| Crystal | Symmetry | Case | Theory | Remark | Result | experiment |
|---|---|---|---|---|---|---|
| BaSrTiMnSe6 | P3m1, trigonal | - | DFT-PBEsol | - | D_calc 5.603 g/cm³; average nearest-neighbor distance 2.639 Å; a 6.860 Å; lattice parameter c 5.829 Å; avg. distance from Ba to its 12 NNs 3.466 Å; avg. distance from Sr to its 12 NNs 3.468 Å | - |
| Sc2Fe3Al | R-3m, rhombohedral | - | r2SCAN+SOC | - | Sc orbital moment for magnetization along the c axis -0.003 μ_B; Sc orbital magnetic moment (spin quantization axis along a) -0.001 μ_B | - |
| CaCoNiAs2 | I-4m2, tetragonal | - | r2SCAN+SOC | - | spin magnetization μ₀M 0.24 T | - |
| ordered Hg0.25Cd0.75Te0.5Se0.5 | Pmn2_1, orthorhombic | (110) facet | r2SCAN+rVV10 | - | γ_surf 0.3 J m-2 | - |
| K2UTiS6 | Cm | - | DFT-r2SCAN | - | computed minimum vertical gap between the valence and conduction bands 0.53 eV; computed electronic band gap E_g with SOC included 0.27 eV | - |
| Rb3SbSe4 | Pnma, orthorhombic | 121Sb Mössbauer spectrum | r2SCAN+rVV10 | - | Sb isomer shift relative to InSb 1.77 mm/s; nuclear quadrupole coupling constant of antimony 1.53 mm/s; antimony electric field gradient (V_zz) -3.50 ×10²¹ V/m²; EFG asymmetry parameter η at the Sb site 0.87 | - |
| Hf5BN3 | P3m1, trigonal | - | DFT-r2SCAN | - | compression modulus 218 GPa | - |
| Pu4C2Cl5 | Immm, orthorhombic | - | DFT-r2SCAN | - | net magnetic moment μ 1.0 μB per atom | - |
| Ba4Zr3O10 | I4/mmm, tetragonal | Ba_Zr, site 4e at 0 0 0.14 | r2SCAN with HSE06 band edges | further charges may be stable | transition level (0/−2) above E_v 1.85 eV; transition level (0/−2) below E_c 2.83 eV | - |
| KVOF4 | P2_1/c, monoclinic | - | DFT-r2SCAN | - | average volume per atom 14 Å³ per atom | volume 14.67 Å³/atom (diffraction) |
| C20H24CoN14O4 | P-1 | - | r2SCAN+rVV10 | - | elastic constant C45 3.2 GPa; elastic constant C46 0.2 GPa; elastic constant C56 -1.0 GPa | - |
| gadolinium phosphide | Fm-3m, cubic | - | DFT (LDA) | - | D(E) averaged from about 0.2 eV below to about 0.2 eV above E_F 0.125 states/eV per atom; spin polarisation of the electronic states near the Fermi level 14.44 %; maximum site-projected spin moment 7.064 μ_B | - |
| Pd2S3 | Pmmn | - | HSE06, on the structure from r2SCAN+rVV10, of the electrons alone, at long wavelengths | - | HSE06 birefringence 0.982; index of refraction calculated with HSE06 2.865 | - |
| Mg14NbSb | Amm2, orthorhombic | - | DFT-r2SCAN | - | mean Bader charge on magnesium atoms 0.52 e; mean Bader charge on niobium atoms -4.06 e; mean Bader charge on antimony atoms -2.37 e | - |
| ordered Ta0.8Nb0.2Mo | P4/mmm, tetragonal | - | DFT-r2SCAN | - | E_form -0.2 eV per atom | - |
| CaY2O4 | Fd-3m, cubic | - | DFT-r2SCAN | - | elastic constant C11 167 GPa; elastic constant C12 96.9 GPa; elastic constant C44 62.6 GPa | - |
| Tl3Sm2TmSe6 | C2/m, monoclinic | - | r2SCAN+rVV10 | - | hole effective mass perpendicular to the ab plane 0.17 m0; m_h* (∥ a) 0.42 m0; b-axis hole effective mass 0.43 m0 | - |
| HfRh5Ga4 | P4/mmm, tetragonal | - | DFT-r2SCAN | - | E_form -0.8 eV per atom | - |
| LaScS3 | Pnma | - | r2SCAN shifted to the HSE06 gap | - | refractive index n along [100] at λ = 589 nm 2.80; n (E ∥ b, λ = 589 nm) 2.75; c-axis refractive index at 589 nm 2.75 | - |
| VSi2/CdS(10-10) Schottky contact | - | - | r2SCAN with HSE06 band edges | this method failed a lab check: a barrier's change between two contacts on one III–V crystal; this method failed a lab check: a barrier's change between two nitrides or other such compounds on Si or Ge | Schottky barrier Φ_n 0.32 eV; Schottky barrier Φ_p 1.85 eV | - |
| α-zinc chloride | - | - | DFT-HSE06 | - | high-frequency dielectric constant 2.91; optical index n 1.71; linear birefringence 0.029; normal-incidence reflectivity from ε_∞ 0.068; electronic polarizability α_e 6.69 Å³ per formula unit | refractive index 1.713 (α, at 589 nm, higher of two principal indices) |
| CaSiP2 | I-42d, tetragonal | - | DFT-HSE06 | - | computed bandgap energy 2.0 eV | - |
| Zn3O(SO4)2 | P21/m | interstitial H, in the growth that favours it most | r2SCAN with HSE06 band edges | - | formation energy with the Fermi level at midgap 1.06 eV | - |
| Mg2HfTa3N6 | C2/m | - | DFT-r2SCAN | - | C_abs/V of a small sphere in water (400–700 nm) 23 μm²/μm³; C_abs/V of a small sphere in water (700–1350 nm) 6.0 μm²/μm³ | - |